Computed values

Within DFT-PBEsol, In2Cu2S3Te (C2) (+1.2% shear strain between [100] and [010]) is found to have a lowest optical phonon at the zone centre (negative if imaginary) of 63.91 cm⁻¹.
CoB (P-6m2) was studied in optB88-vdW, where its lowest optical phonon at the zone centre (negative if imaginary) equals 516.0 cm⁻¹.
Within DFT-r2SCAN, LuH2O2Cl (P21/m) is found to have a lowest optical phonon at the zone centre (negative if imaginary) of 101.0 cm⁻¹.
2H-SnS2 (P-3m1) (+0.8% biaxial strain in the (10-10) plane) was studied in BEEF-vdW, where its lowest optical phonon at the zone centre (negative if imaginary) equals 184.8 cm⁻¹.
Within PET-OMAD-S (machine-learned potential), In3Ti (I4/mmm) is found to have a lowest optical phonon at the zone centre (negative if imaginary) of 83.37 cm⁻¹.
Within PET-OMat-S (machine-learned potential), GaCd2NaSe4 (I-4) is found to have a lowest optical phonon at the zone centre (negative if imaginary) of 44.72 cm⁻¹.
TaTlBa2O6 (Fm-3m) (+0.8% uniaxial strain along [001]) was studied in DFT-r2SCAN, where its lowest optical phonon at the zone centre (negative if imaginary) equals -91.66 cm⁻¹.
Within DFT-PBEsol, Cu2V (P6/mmm) is found to have a lowest optical phonon at the zone centre (negative if imaginary) of 77.85 cm⁻¹, a resistivity from phonons at 300 K (in the basal plane) of 32.92 μΩ cm, a resistivity from phonons at 300 K (along c) of 15.15 μΩ cm, an electron-phonon coupling constant λ of 0.253 and an electrons' mean free path at 300 K of 8.815 nm.
SnNbS2Se2 (P-3m1) (+1.2% biaxial strain in the (0001) plane) was studied in rVV10, where its lowest optical phonon at the zone centre (negative if imaginary) equals 30.85 cm⁻¹.
TaP (I41md) (-2.4% uniaxial strain along [110], other dimensions held) was studied in DFT-PBEsol, where its lowest optical phonon at the zone centre (negative if imaginary) equals 147.0 cm⁻¹.
MgZn4Se4Te (Imm2) was studied in PET-MAD-S 1.6 (machine-learned potential), where its lowest optical phonon at the zone centre (negative if imaginary) equals 43.79 cm⁻¹, its mean lattice thermal conductivity at 300 K equals 11.67 W/(m K) and its mean lattice thermal conductivity at 300 K with a single isotope of each element equals 12.25 W/(m K).
Within MACE-MPA-0 (machine-learned potential), Al2PtNi (P4/mmm) is found to have a lowest optical phonon at the zone centre (negative if imaginary) of 79.10 cm⁻¹.
Within DFT-PBEsol, ZnP2 (Pna21) is found to have a lowest optical phonon at the zone centre (negative if imaginary) of 83.91 cm⁻¹, a mean electronic relative permittivity of 10.21, a mean lattice thermal conductivity at 300 K of 20.88 W/(m K), a mean lattice thermal conductivity at 300 K with a single isotope of each element of 21.57 W/(m K) and a long-wavelength refractive index (mean over directions) of 3.196. When ZnP2 (P41212) is measured, the thermal conductivity is 14 W/(m K) (single crystal, 300 K) and the refractive index is 3.115 (single crystal, at 632.8 nm, along c, 293 K).
Within rVV10, MoZr2Se3Te3 (P3m1) is found to have a lowest optical phonon at the zone centre (negative if imaginary) of 22.48 cm⁻¹.
Within DFT-PBEsol, PbRb2Se2O8 (R-3m) is found to have a lowest optical phonon at the zone centre (negative if imaginary) of -35.14 cm⁻¹, a mean electronic relative permittivity of 3.313, a long-wavelength refractive index (mean over directions) of 1.820 and a birefringence (extraordinary less ordinary index) of -0.108.
Ga6PdCa (P4/mmm) (on the lattice of CaPdAl6) was studied in DFT-r2SCAN, where its lowest optical phonon at the zone centre (negative if imaginary) equals 60.50 cm⁻¹.